MEAM (force field) predicts that cubic V7Ni in Im-3m has a frequency of the lowest Γ-point optical mode (negative values denote imaginary frequencies) of 124.7 cm⁻¹.
DFT (PBEsol) predicts that tetragonal Pt5InP in P4/mmm has a frequency of the lowest Γ-point optical mode (negative values denote imaginary frequencies) of 59.75 cm⁻¹.
PET-OMat-S (machine-learned potential) predicts that monoclinic Mg4STe3 in Cm has a frequency of the lowest Γ-point optical mode (negative values denote imaginary frequencies) of 40.16 cm⁻¹.
DFT (PBEsol) gives trigonal Cd2ZnSb2 in P3m1 a frequency of the lowest Γ-point optical mode (negative values denote imaginary frequencies) of 43.13 cm⁻¹.
DFT (r2SCAN) predicts that monoclinic Zr3Rh6Fe2Co in C2/m (remark: not the ground state; doubtful) has a frequency of the lowest Γ-point optical mode (negative values denote imaginary frequencies) of 76.73 cm⁻¹.
PBEsol+D4 gives tetragonal In2Al2PAs3 in P-4m2 ((110) plane strained biaxially by +1%) a frequency of the lowest Γ-point optical mode (negative values denote imaginary frequencies) of 53.92 cm⁻¹.
DFT (r2SCAN) predicts that hexagonal CaCdAsH in P6_3mc (in the unit cell of CaCdPH) has a frequency of the lowest Γ-point optical mode (negative values denote imaginary frequencies) of 64.55 cm⁻¹, an average ε∞ of 8.136 and a long-wavelength index of refraction (isotropic average) of 2.852.
PET-MAD-S 1.6 (machine-learned potential) gives triclinic WMo2 in P-1 a frequency of the lowest Γ-point optical mode (negative values denote imaginary frequencies) of 99.72 cm⁻¹.
DFT (r2SCAN) gives MgSc2HfN4 in P2/m (+1% uniaxial strain along [100]) a frequency of the lowest Γ-point optical mode (negative values denote imaginary frequencies) of 121.0 cm⁻¹.
PET-MAD-S 1.6 (machine-learned potential) predicts that tetragonal Ta3Mo5 in P4/mmm has a frequency of the lowest Γ-point optical mode (negative values denote imaginary frequencies) of 64.03 cm⁻¹.
DFT (PBEsol) predicts that cubic MgPd2Ag in Fm-3m has a frequency of the lowest Γ-point optical mode (negative values denote imaginary frequencies) of 130.2 cm⁻¹, an electron-phonon mass enhancement parameter λ of 0.111 and an electron mean free path λ (300 K) of 43.68 nm.
DFT (r2SCAN) gives VRuIrGa in F-43m (at 1.5 GPa) a frequency of the lowest Γ-point optical mode (negative values denote imaginary frequencies) of 194.9 cm⁻¹.
SevenNet-0 (machine-learned potential) gives rhombohedral MgHg2ZnSe4 in R3m (+2.4% [0001] uniaxial strain) a frequency of the lowest Γ-point optical mode (negative values denote imaginary frequencies) of 22.42 cm⁻¹.
hybrid DFT (HSE06) predicts that Zn2SnSiAs4 in I-42m (at 1 GPa) has a frequency of the lowest Γ-point optical mode (negative values denote imaginary frequencies) of 70.30 cm⁻¹.
hybrid DFT (HSE06) gives orthorhombic BAl3N3P in Amm2 a frequency of the lowest Γ-point optical mode (negative values denote imaginary frequencies) of 197.1 cm⁻¹.
DFT (r2SCAN) predicts that orthorhombic MgZn3O4 in Pmm2 has a frequency of the lowest Γ-point optical mode (negative values denote imaginary frequencies) of 96.64 cm⁻¹, an average lattice thermal conductivity at 300 K of 30.93 W m-1 K-1 and an isotopically pure lattice thermal conductivity κ_pure at 300 K, averaged over x, y and z of 33.42 W m-1 K-1.
DFT (PBEsol) gives monoclinic YScGe2O7 in C2 a frequency of the lowest Γ-point optical mode (negative values denote imaginary frequencies) of 79.19 cm⁻¹, an average ε∞ of 3.770 and a long-wavelength index of refraction (isotropic average) of 1.942.
hybrid DFT (HSE06) predicts that trigonal Mg2Hg2SSe3 in P3m1 ((10-10) plane strained biaxially by -1%) has a frequency of the lowest Γ-point optical mode (negative values denote imaginary frequencies) of 21.52 cm⁻¹.
PET-OMat-S (machine-learned potential) predicts that rhombohedral InNiF6 in R-3 (-1.5% [0001] uniaxial strain) has a frequency of the lowest Γ-point optical mode (negative values denote imaginary frequencies) of 117.4 cm⁻¹.
SOGGA gives cubic Mg7Zn in Fm-3m a frequency of the lowest Γ-point optical mode (negative values denote imaginary frequencies) of 81.20 cm⁻¹.
PET-MAD-S 1.6 (machine-learned potential) predicts that trigonal W3VSi2C6 in P3m1 has a frequency of the lowest Γ-point optical mode (negative values denote imaginary frequencies) of 40.73 cm⁻¹.
DFT (PBEsol) gives trigonal Ag2AsGaO4 in P-3m1 (in the unit cell of Ag2InGaO4) a frequency of the lowest Γ-point optical mode (negative values denote imaginary frequencies) of -125.5 cm⁻¹.
HSE06+D3 predicts that ZrS2 in P63mc (-4.5% biaxial strain in the (0001) plane, other dimensions held) has a frequency of the lowest Γ-point optical mode (negative values denote imaginary frequencies) of 19.65 cm⁻¹.
DFT (r2SCAN) predicts that Sn3As4 in I-43d has a frequency of the lowest Γ-point optical mode (negative values denote imaginary frequencies) of 38.20 cm⁻¹.
PET-OMat-S (machine-learned potential) gives tetragonal CuIn4 in I4_1/a a frequency of the lowest Γ-point optical mode (negative values denote imaginary frequencies) of 20.49 cm⁻¹.
PET-MAD-S 1.6 (machine-learned potential) gives In6P3As2Sb in P-4m2 a frequency of the lowest Γ-point optical mode (negative values denote imaginary frequencies) of 37.08 cm⁻¹, an average lattice thermal conductivity at 300 K of 16.41 W m-1 K-1, a phonon thermal conductivity perpendicular to the c-axis at 300 K of 17.94 W m-1 K-1, a c-axis lattice thermal conductivity at 300 K of 13.35 W m-1 K-1 and an isotopically pure lattice thermal conductivity κ_pure at 300 K, averaged over x, y and z of 16.46 W m-1 K-1.
DFT (r2SCAN) gives beta-Ge3N4 in P6_3/m a frequency of the lowest Γ-point optical mode (negative values denote imaginary frequencies) of 112.7 cm⁻¹, an average ε∞ of 4.773, a long-wavelength index of refraction (isotropic average) of 2.185 and a refractive index difference ne − no of 0.032. In the lab, Ge3N4 (Fd-3m) shows a refractive index of 2.4 (Brillouin scattering combined with laser ultrasonics).
PET-OMAD-S (machine-learned potential) predicts that hexagonal FeB in P-6m2 has a frequency of the lowest Γ-point optical mode (negative values denote imaginary frequencies) of 543.7 cm⁻¹.
DFT (r2SCAN) predicts that Cs2RbAsF6 in Fm-3m (+1.6% uniaxial strain along [110]) has a frequency of the lowest Γ-point optical mode (negative values denote imaginary frequencies) of -78.19 cm⁻¹.
DFT (PBEsol) gives tetragonal Cu2InAlSe4 in I-42m a frequency of the lowest Γ-point optical mode (negative values denote imaginary frequencies) of 54.56 cm⁻¹.
DFT (PBEsol) gives monoclinic HfTa2MoC4 in C2/m a frequency of the lowest Γ-point optical mode (negative values denote imaginary frequencies) of 63.78 cm⁻¹.
PET-OMat-S (machine-learned potential) gives BaSr2In3 in P4/mmm (remark: doubtful: it relaxed to a cell whose proportions differ from the given one's by over 8%) a frequency of the lowest Γ-point optical mode (negative values denote imaginary frequencies) of 42.06 cm⁻¹.